Simulation summary

Formula & Space group & System & lab value & Theory & Result \\
\hline
monoclinic TiTaO$_{4}$ & #14 & - & - & r²SCAN+U, quasi-harmonic to first order, at constant pressure, with the electrons' part, if any & constant-pressure heat capacity C$_{p}$ at 300 K calculated with r2SCAN+U 114.0 J/(mol K) \\
orthorhombic Ni$_{4}$PtGa$_{3}$ & #51 & - & - & r²SCAN & energy above the convex hull 88 meV atom⁻¹; E$_{coh}$ 4.44 eV per atom; D(E$_{F}$) 0.55 per eV per atom; bare electronic specific heat coefficient γ 10.32 mJ/(mol K²); theoretical density 10.82 g/cm3; E$_{form}$ (SOC) -0.334 eV per atom \\
eulytite (bismuth orthosilicate) (Bi4Si3O12) & - & - & volume = 14.38 Å³/atom (diffraction), density = 6.6 g/cm³ (eulytite, 298 K), heat capacity = 354.7 J/(mol K) (single crystal, 298 K) & r²SCAN & 300 K volume 14.56 Å³/atom; density at 300 K 6.68 g/cm3; bulk modulus without zero-point or thermal effects 66 GPa; 0 K bulk modulus 63 GPa; 300 K bulk modulus 62 GPa; Cp at 300 K 346 J/(mol K) \\
diyttrium carbide electride (Y2C) & - & - & - & r²SCAN & min. optical phonon freq. at Γ (imag. as negative) 129.0 cm⁻¹; average linear thermal expansion coefficient at 300 K 6.894 ppm/°C; average Grüneisen parameter at 300 K 0.831; C$_{P}$(T = 300 K) 68.22 J/(mol K); entropy (298.15 K) 84.60 J/(mol K) \\
V4InC2As & P-6m2 & - & - & PBEsol+DMFT & linear specific heat coefficient γ 14.472 mJ/(mol K²) \\
trigonal NbWZr$_{2}$S$_{8}$ & #156 & - & - & PBEsol+DMFT & linear specific heat coefficient γ 8.06 mJ/(mol K²) \\
orthorhombic Zr$_{2}$PdSi$_{2}$ & #71 & - & - & PBEsol+DMFT & linear specific heat coefficient γ 7.175 mJ/(mol K²) \\
Ta$_{4}$AlC$_{3}$ MAX phase & - & - & density = 12.9 g/cm³ (α (413 MAX phase), theoretical density from lattice parameters) & r²SCAN & energy above the convex hull 76 meV atom⁻¹; E$_{coh}$ 7.87 eV per atom; D(E$_{F}$) 0.24 per eV per atom; bare electronic specific heat coefficient γ 4.48 mJ/(mol K²); theoretical density 12.85 g/cm3; E$_{form}$ (SOC) -0.585 eV per atom \\
orthorhombic Nb$_{2}$PtNi & #65 & - & - & PBEsol+DMFT & linear specific heat coefficient γ 7.456 mJ/(mol K²) \\
orthorhombic Pd$_{2}$SnSb & #51 & - & - & r²SCAN & energy above the convex hull 0.0 meV atom⁻¹; E$_{coh}$ 3.97 eV per atom; D(E$_{F}$) 0.37 per eV per atom; bare electronic specific heat coefficient γ 3.52 mJ/(mol K²); theoretical density 9.26 g/cm3; E$_{form}$ (SOC) -0.460 eV per atom \\
La3MnFe8 & R3m & - & - & r²SCAN & energy above the convex hull 196 meV atom⁻¹; E$_{coh}$ 4.17 eV per atom; D(E$_{F}$) 0.69 per eV per atom; bare electronic specific heat coefficient γ 19.6 mJ/(mol K²); theoretical density 7.61 g/cm3 \\
orthorhombic CoFe$_{7}$B$_{4}$ & #38 & at 9 GPa & - & PBEsol+DMFT & linear specific heat coefficient γ 127.9 mJ/(mol K²) \\